InAgTe2 (space group P-4m2, No. 115) / PET-OMAD-S (machine-learned potential) / frequency of the lowest Γ-point optical mode (negative values denote imaginary frequencies): 34.53 cm⁻¹ / average linear CTE at 300 K: 11.87 10⁻⁶/K / mean Gruneisen parameter ⟨γ⟩ (300 K): 1.168 / C_P(T = 300 K): 98.52 J/(mol K) / absolute entropy at 298.15 K: 189.12 J/(mol K); vs experiment: InAgTe2 (chalcopyrite, I-42d): linear thermal expansion coefficient 4.3 10⁻⁶/K (polycrystal)
AlLa2Mg (space group Fm-3m, No. 225) / GGA-PBEsol / frequency of the lowest Γ-point optical mode (negative values denote imaginary frequencies): 123.4 cm⁻¹ / average linear CTE at 300 K: 11.85 10⁻⁶/K / mean Gruneisen parameter ⟨γ⟩ (300 K): 1.077 / C_P(T = 300 K): 98.84 J/(mol K) / absolute entropy at 298.15 K: 160.56 J/(mol K)
HfSnO4 (space group P21/c) / r²SCAN / frequency of the lowest Γ-point optical mode (negative values denote imaginary frequencies): 94.80 cm⁻¹ / average linear CTE at 300 K: 2.783 10⁻⁶/K / mean Gruneisen parameter ⟨γ⟩ (300 K): 0.717 / C_P(T = 300 K): 113.22 J/(mol K) / absolute entropy at 298.15 K: 112.62 J/(mol K)
Nb2Hf2C3N (space group Pmmm, No. 47) / PET-OMAD-S (machine-learned potential) / frequency of the lowest Γ-point optical mode (negative values denote imaginary frequencies): 123.1 cm⁻¹ / average linear CTE at 300 K: 6.211 10⁻⁶/K / mean Gruneisen parameter ⟨γ⟩ (300 K): 1.735 / C_P(T = 300 K): 152.72 J/(mol K) / absolute entropy at 298.15 K: 157.12 J/(mol K)
CdSr2O3 (space group P-3m1, No. 164) / r²SCAN / frequency of the lowest Γ-point optical mode (negative values denote imaginary frequencies): 85.88 cm⁻¹ / average linear CTE at 300 K: 12.76 10⁻⁶/K / linear thermal expansivity normal to the c-axis at 300 K: 12.13 10⁻⁶/K / α_c at 300 K: 14.01 10⁻⁶/K / mean Gruneisen parameter ⟨γ⟩ (300 K): 1.752 / C_P(T = 300 K): 135.84 J/(mol K)
IrAsTe (space group P2_13, No. 198) / PET-OMAD-S (machine-learned potential) / frequency of the lowest Γ-point optical mode (negative values denote imaginary frequencies): 92.65 cm⁻¹ / average linear CTE at 300 K: 7.341 10⁻⁶/K / mean Gruneisen parameter ⟨γ⟩ (300 K): 1.586 / C_P(T = 300 K): 71.22 J/(mol K) / absolute entropy at 298.15 K: 96.96 J/(mol K)
Mn2MoSi (space group Fm-3m, No. 225) / LDA / frequency of the lowest Γ-point optical mode (negative values denote imaginary frequencies): 212.0 cm⁻¹ / average linear CTE at 300 K: 6.932 10⁻⁶/K / mean Gruneisen parameter ⟨γ⟩ (300 K): 1.962 / C_P(T = 300 K): 89.60 J/(mol K) / absolute entropy at 298.15 K: 91.00 J/(mol K)
cotunnite-type PbBr2 (space group Pnma, No. 62), at 4 GPa / GGA-PBEsol / frequency of the lowest Γ-point optical mode (negative values denote imaginary frequencies): 28.91 cm⁻¹ / average linear CTE at 300 K: 16.51 10⁻⁶/K / mean Gruneisen parameter ⟨γ⟩ (300 K): 1.613 / C_P(T = 300 K): 75.15 J/(mol K) / absolute entropy at 298.15 K: 144.30 J/(mol K); vs experiment: PbBr2 (Pnma) at ambient pressure: heat capacity 80.1 J/(mol K) (298 K), standard entropy 161.5 J/(mol K) (298.15 K, evaluated compilation)
CuScCaTe3 (space group Cmcm, No. 63) / GGA-PBEsol / frequency of the lowest Γ-point optical mode (negative values denote imaginary frequencies): 42.34 cm⁻¹ / average linear CTE at 300 K: 17.02 10⁻⁶/K / mean Gruneisen parameter ⟨γ⟩ (300 K): 1.543 / C_P(T = 300 K): 148.20 J/(mol K) / absolute entropy at 298.15 K: 250.08 J/(mol K)
Ba2SrAl2As4 (space group C2/m) / GGA-PBEsol / frequency of the lowest Γ-point optical mode (negative values denote imaginary frequencies): 55.56 cm⁻¹ / average linear CTE at 300 K: 14.28 10⁻⁶/K / mean Gruneisen parameter ⟨γ⟩ (300 K): 1.224 / C_P(T = 300 K): 216.00 J/(mol K) / absolute entropy at 298.15 K: 338.58 J/(mol K)
ordered Hf0.5Ti0.5B2 (space group P6/mmm, No. 191) / PET-OMAD-S (machine-learned potential) / frequency of the lowest Γ-point optical mode (negative values denote imaginary frequencies): 217.9 cm⁻¹ / average linear CTE at 300 K: 6.354 10⁻⁶/K / linear thermal expansivity normal to the c-axis at 300 K: 3.906 10⁻⁶/K / α_c at 300 K: 11.25 10⁻⁶/K / mean Gruneisen parameter ⟨γ⟩ (300 K): 1.478 / C_P(T = 300 K): 47.52 J/(mol K)
GaP (space group P42/mnm) / PET-OMAD-S (machine-learned potential) / frequency of the lowest Γ-point optical mode (negative values denote imaginary frequencies): 30.93 cm⁻¹ / average linear CTE at 300 K: 7.378 10⁻⁶/K / mean Gruneisen parameter ⟨γ⟩ (300 K): 0.933 / C_P(T = 300 K): 44.34 J/(mol K) / absolute entropy at 298.15 K: 54.86 J/(mol K); vs experiment: GaP (F-43m): Grüneisen parameter 0.76 (high-temperature value, thermal expansion); GaP (cubic, F-43m): linear thermal expansion coefficient 4.65 10⁻⁶/K, heat capacity 43.8 J/(mol K); GaP (zincblende, F-43m): standard entropy 54.89 J/(mol K) (298 K)
ordered Hf0.5Zr0.25Ti0.25O2 (space group Cmmm, No. 65) / GGA-PBEsol / frequency of the lowest Γ-point optical mode (negative values denote imaginary frequencies): 80.86 cm⁻¹ / average linear CTE at 300 K: 3.678 10⁻⁶/K / mean Gruneisen parameter ⟨γ⟩ (300 K): 0.904 / C_P(T = 300 K): 57.84 J/(mol K) / absolute entropy at 298.15 K: 57.69 J/(mol K)
Al2BiSbO8 (space group Cmmm) / PET-OMAD-S (machine-learned potential) / frequency of the lowest Γ-point optical mode (negative values denote imaginary frequencies): 98.78 cm⁻¹ / average linear CTE at 300 K: 5.052 10⁻⁶/K / mean Gruneisen parameter ⟨γ⟩ (300 K): 1.035 / C_P(T = 300 K): 217.6 J/(mol K) / absolute entropy at 298.15 K: 188.0 J/(mol K)
Nb3Sb (space group Pm-3n, No. 223), at 2 GPa / r²SCAN / frequency of the lowest Γ-point optical mode (negative values denote imaginary frequencies): 114.5 cm⁻¹ / average linear CTE at 300 K: 6.473 10⁻⁶/K / mean Gruneisen parameter ⟨γ⟩ (300 K): 1.700 / C_P(T = 300 K): 96.16 J/(mol K) / absolute entropy at 298.15 K: 125.12 J/(mol K); vs experiment: Nb0.75Sb0.25 (alloy, Pm-3n) at ambient pressure: heat capacity 24.45 J/(mol K) (300 K, heat-pulse calorimetry)
AlCdAsSe (space group R3m, No. 160) / GGA-PBEsol / frequency of the lowest Γ-point optical mode (negative values denote imaginary frequencies): 47.43 cm⁻¹ / average linear CTE at 300 K: 4.595 10⁻⁶/K / mean Gruneisen parameter ⟨γ⟩ (300 K): 0.554 / C_P(T = 300 K): 92.72 J/(mol K) / absolute entropy at 298.15 K: 139.80 J/(mol K)
Cu2YSi2 (space group I4/mmm, No. 139) / PET-OMAD-S (machine-learned potential) / frequency of the lowest Γ-point optical mode (negative values denote imaginary frequencies): 109.2 cm⁻¹ / average linear CTE at 300 K: 11.63 10⁻⁶/K / mean Gruneisen parameter ⟨γ⟩ (300 K): 1.648 / C_P(T = 300 K): 114.45 J/(mol K) / absolute entropy at 298.15 K: 143.10 J/(mol K)
MoB4 (space group P6_3/mmc, No. 194) / r²SCAN / frequency of the lowest Γ-point optical mode (negative values denote imaginary frequencies): 133.2 cm⁻¹ / average linear CTE at 300 K: 4.213 10⁻⁶/K / mean Gruneisen parameter ⟨γ⟩ (300 K): 1.235 / C_P(T = 300 K): 71.75 J/(mol K) / absolute entropy at 298.15 K: 48.475 J/(mol K); vs experiment: MoB4 (phase not stated): linear thermal expansion coefficient 6.5 10⁻⁶/K
Pb3S2Se (space group P-3m1) / GGA-PBEsol / frequency of the lowest Γ-point optical mode (negative values denote imaginary frequencies): 46.62 cm⁻¹ / average linear CTE at 300 K: 18.70 10⁻⁶/K / linear thermal expansivity normal to the c-axis at 300 K: 18.83 10⁻⁶/K / α_c at 300 K: 18.44 10⁻⁶/K / mean Gruneisen parameter ⟨γ⟩ (300 K): 2.152 / C_P(T = 300 K): 151.08 J/(mol K)
Al2S3 (space group Imm2, No. 44) / GGA-PBEsol / frequency of the lowest Γ-point optical mode (negative values denote imaginary frequencies): 84.85 cm⁻¹ / average linear CTE at 300 K: 8.064 10⁻⁶/K / mean Gruneisen parameter ⟨γ⟩ (300 K): 0.475 / C_P(T = 300 K): 105.35 J/(mol K) / absolute entropy at 298.15 K: 121.50 J/(mol K); vs experiment: Al2S3 (P61): heat capacity 105.1 J/(mol K) (single crystal, 298 K), standard entropy 116.9 J/(mol K) (298.15 K, evaluated compilation)
CSi2 (space group I-4m2, No. 119) / GGA-PBEsol / frequency of the lowest Γ-point optical mode (negative values denote imaginary frequencies): 153.7 cm⁻¹ / average linear CTE at 300 K: 0.017 10⁻⁶/K / mean Gruneisen parameter ⟨γ⟩ (300 K): 0.004 / C_P(T = 300 K): 51.12 J/(mol K) / absolute entropy at 298.15 K: 44.58 J/(mol K)
TlAgSe (space group Pnma, No. 62) / GGA-PBEsol / frequency of the lowest Γ-point optical mode (negative values denote imaginary frequencies): 21.54 cm⁻¹ / average linear CTE at 300 K: 25.20 10⁻⁶/K / mean Gruneisen parameter ⟨γ⟩ (300 K): 2.290 / C_P(T = 300 K): 77.52 J/(mol K) / absolute entropy at 298.15 K: 161.37 J/(mol K); vs experiment: standard entropy 173.9 J/(mol K) (298 K, EMF)
clinosafflorite (CoAs2) / PET-OMAD-S (machine-learned potential) / frequency of the lowest Γ-point optical mode (negative values denote imaginary frequencies): 92.52 cm⁻¹ / average linear CTE at 300 K: 8.320 10⁻⁶/K / mean Gruneisen parameter ⟨γ⟩ (300 K): 1.331 / C_P(T = 300 K): 68.94 J/(mol K) / absolute entropy at 298.15 K: 81.33 J/(mol K); vs experiment: standard entropy 92.9 J/(mol K) (298 K)
Ni2W (space group P6/mmm, No. 191) / GGA-PBEsol / frequency of the lowest Γ-point optical mode (negative values denote imaginary frequencies): 101.3 cm⁻¹ / average linear CTE at 300 K: 7.774 10⁻⁶/K / linear thermal expansivity normal to the c-axis at 300 K: 8.153 10⁻⁶/K / α_c at 300 K: 7.018 10⁻⁶/K / mean Gruneisen parameter ⟨γ⟩ (300 K): 2.005 / C_P(T = 300 K): 71.46 J/(mol K)